* tetragonal TlLi₂PS₄ (I4̄2m, #121): r2SCAN meta-GGA effective mass of electrons 0.84 m₀
* monoclinic InYGeS₄ (P2₁, #4): r²SCAN+rVV10 elastic constant C44 12.0 GPa, elastic constant C55 14.2 GPa, elastic constant C66 17.1 GPa, elastic constant C15 -10.4 GPa, elastic constant C25 1.9 GPa, elastic constant C35 1.6 GPa
* tetragonal Sn₂Sb (I4/mmm, #139): r²SCAN+rVV10 interband ε2 at 0.5 eV 52, interband ε2 at 0.75 eV 69, interband ε2 at 1 eV 90, interband ε2 at 1.25 eV 56, interband ε2 at 1.5 eV 38, interband ε2 at 2 eV 41
* TaAs (103)/ZnSe (110) stack: r²SCAN+rVV10 smallest cross-interface atomic separation 2.45 angstrom, interface dipole (ID) 0.0790 eV
* monoclinic KYbW: revPBE+D3 (remark: without LO-TO splitting) highest optical phonon frequency at Γ 906 1/cm
* tetragonal Co₂Ag₂F₇ (I4₁/amd, #141): r²SCAN+U Ag 4d orbital occupancy per atom 9.8, occupied Ag 4d band center relative to the Fermi level -1.32 eV, Co 3d orbital occupancy per atom 7.0, occupied Co 3d band center relative to the Fermi level -3.28 eV, F 2p orbital occupancy per atom 5.7, occupied F 2p band center relative to the Fermi level -4.23 eV
* C11b AlCr₂ (I4/mmm, #139), sodium replacing chromium, substitution level 1/18: DFT (PBEsol) substitution energy 3.88 eV
* triclinic Sn₂Pb₃MgTe₆ (P1̄, #2), neutral vacant tellurium site (next to 3 Pb and 3 Sn), 36-atom cell, chemical potentials of the pure elements: AM05 (remark: doubtful: it includes the strain energy of another functional's geometry) formation energy 2.26 eV
* tetragonal MgKP (P4/nmm, #129): r2SCAN meta-GGA average on-site force constant of K 31 N/m, average on-site force constant of Mg 95 N/m, average on-site force constant of P 99 N/m
* orthorhombic AgCsSiAs₂ (Cmme, #67): r²SCAN+rVV10 density-of-states mass of conduction electrons 0.32 m₀, effective density of states for electrons at room temperature 4.6e+18 per cm³, energy separation to the next conduction band 1.05 eV, hole mass 0.32 m₀, m*_DOS,h 0.70 m₀, effective valence band density of states (300 K) 1.5e+19 per cm³
* oxygen interstitial at the NiSi(212)/Si(001) interface, 1.69·10¹⁴ at./cm²: HSE06 hybrid DFT (remark: another sort of site lies lower; the contact is strongly strained; an idealized interface; the same calculation in r2SCAN failed its lab check) segregation energy relative to bulk silicon -0.74 eV, bulk-to-interface segregation energy ΔE_seg (NiSi bulk reference) -3.21 eV, impurity energy in bulk NiSi relative to bulk silicon 2.47 eV
* rhombohedral cupric sulfide (CuS) (R3̄m, #166): r2SCAN meta-GGA root-mean-square Fermi speed ⟨v_F²⟩^(1/2) 4.14 10⁵ m/s, plasma frequency ωp along a 4.66 eV, plasma frequency along the b axis 4.66 eV, plasma frequency for light polarized along c 2.52 eV
* monoclinic IrAt₃ (C2/m, #12): r²SCAN+rVV10 average volume of iridium atoms by Bader partitioning 20.0 Å3, average volume of astatine atoms by Bader partitioning 40.6 Å3
* orthorhombic MnCs₂SiO₄ (Cmc2₁, #36): r²SCAN+U energy offset ΔE to the next same-spin valence band 0.11 eV
* orthorhombic Pd₄MoNb (Pmmm, #47): r2SCAN meta-GGA incompressibility 226 GPa
* orthorhombic VHoO₃ (Pnma, #62): r²SCAN+U vibrational free energy F_vib at T = 50 K 65 meV/atom, vibrational free energy F_vib at T = 100 K 63 meV/atom, vibrational free energy F_vib at T = 200 K 54 meV/atom, vibrational free energy F_vib at T = 298 K 38 meV/atom, vibrational free energy F_vib at T = 600 K -48 meV/atom, vibrational free energy F_vib at T = 1000 K -217 meV/atom
* orthorhombic W₄TaTi (Cmmm, #65): r2SCAN meta-GGA interband ε2 at 0.5 eV 47, interband ε2 at 0.75 eV 34, interband ε2 at 1 eV 37, interband ε2 at 1.25 eV 39, interband ε2 at 1.5 eV 30, interband ε2 at 2 eV 24
* hexagonal UCsTe₂ (P6₃/mmc, #194): r²SCAN+rVV10 density-of-states mass of conduction electrons 1.3 m₀, effective density of states for electrons at room temperature 3.8e+19 per cm³, energy distance to the next-lowest conduction band with the same spin orientation 0.15 eV, hole mass 2.2 m₀, m*_DOS,h 5.3 m₀, effective valence band density of states (300 K) 3.1e+20 per cm³
* tetragonal Ga₂PdNb (P4/mmm, #123): r2SCAN meta-GGA σ_abs/V for a small spherical nanoparticle in water at λ = 400–700 nm 14 μm²/μm³, σ_abs/V for a small spherical nanoparticle in water at λ = 700–1350 nm 5.2 μm²/μm³
* tetragonal CdAg₂GeTe₄ (I4̄, #82), electrons: r²SCAN+SOC (remark: The undoped crystal's own electrons and holes change the coefficient by 10 μV/K or more up to 10¹⁸ per cm³ at 600 K and up to 10¹⁹ at 900 K, and the second set's often at heavier doping and lower temperature too. Those values hang on the gap, and on giving electrons and holes the same relaxation time. r2SCAN usually makes a gap too narrow. HSE06 gives these bands a gap of 0.61 eV) thermoelectric power at room temperature and a carrier density of 1e+18 cm⁻³ -152 uV/K, thermoelectric power at room temperature and a carrier density of 1e+19 cm⁻³ -115 uV/K, thermoelectric power at room temperature and a carrier density of 1e+20 cm⁻³ -68 uV/K
* KCa(CO3)F (P-6m2), electrons: HSE06+SOC thermoelectric power at 600 K and a carrier density of 1e+18 cm⁻³ -519 uV/K, thermoelectric power at 600 K and a carrier density of 1e+19 cm⁻³ -323 uV/K, thermoelectric power at 600 K and a carrier density of 1e+20 cm⁻³ -143 uV/K
* rhombohedral NbTa₃Li₄O₁₂ (R3, #146): r2SCAN meta-GGA elastic compliance sum S11 + S12 at 0 K 4.32 1/TPa, elastic compliance S13 at 0 K -1.23 1/TPa, elastic compliance S33 at 0 K 4.47 1/TPa
* Nb3ICl7 (P3m1): HSE06 hybrid DFT theoretical electronic band gap 1.08 eV
* orthorhombic Rh₂PdRb₂S₄ (Fmmm, #69): r2SCAN meta-GGA formation energy relative to the convex hull 27 meV/atom, cohesive energy 3.96 eV atom⁻¹, density 4.65 g/cc
* tetragonal Ga₄Fe₂Sc (I4/mmm, #139), at a pressure of 4 GPa: PBEsol+DMFT largest local d moment surviving at long times in the paramagnet 1.223 μB, maximum instantaneous local moment of a d shell 2.043 μB, quasiparticle mass enhancement 2.997
* rhombohedral GaFeF₆ (R3̄, #148): r²SCAN+U specific heat at constant volume at 298 K 0.681 J/(g K)
* rhombohedral CeNa₈Si₆O₁₈ (R3̄m, #166): r2SCAN meta-GGA B/G 2.21, vl 6.98 km s⁻¹, transverse sound velocity 3.71 km s⁻¹, average elastic wave velocity vm 4.15 km s⁻¹, Debye temperature TD 528 K, glass limit of κ_lat 1.5 W/(m·K)
* tetragonal ZnPt₂V (P4/mmm, #123): r2SCAN meta-GGA density of states at the Fermi level 0.36 per eV per atom
* orthorhombic calcium dioxide (CaO₂) (Pna2₁, #33): HSE06 hybrid DFT a 7.078 angstrom, lattice parameter b 3.591 angstrom, unit cell dimension c 5.895 angstrom, density 3.195 g/cc, average nearest-neighbour interatomic distance 1.768 angstrom; vs experiment: a = 7.103, b = 3.594, c = 5.926 Å (synchrotron powder X-ray diffraction, on the paper's own axes); CaO2 (I4/mmm): density = 3.23 g/cm³
* rhombohedral Al₃GaZn₂O₈ (R3̄m, #166), +1.2% isotropic strain within the (0001) plane: r²SCAN+D4 theoretical minimum direct band gap 4.249 eV
* tetragonal Zn₂Cu₄Y (I4/mmm, #139), +0.75% isotropic strain within the (001) plane: HSE06 hybrid DFT lowest zone-center optical phonon frequency (negative if imaginary) 95.35 1/cm
* monoclinic Al₂Ca₃P₄ (C2/c, #15), vacant aluminum site, in the growth limit that most favours this defect: r²SCAN with HSE06 band edges (remark: further charges may be stable) midgap formation energy 2.01 eV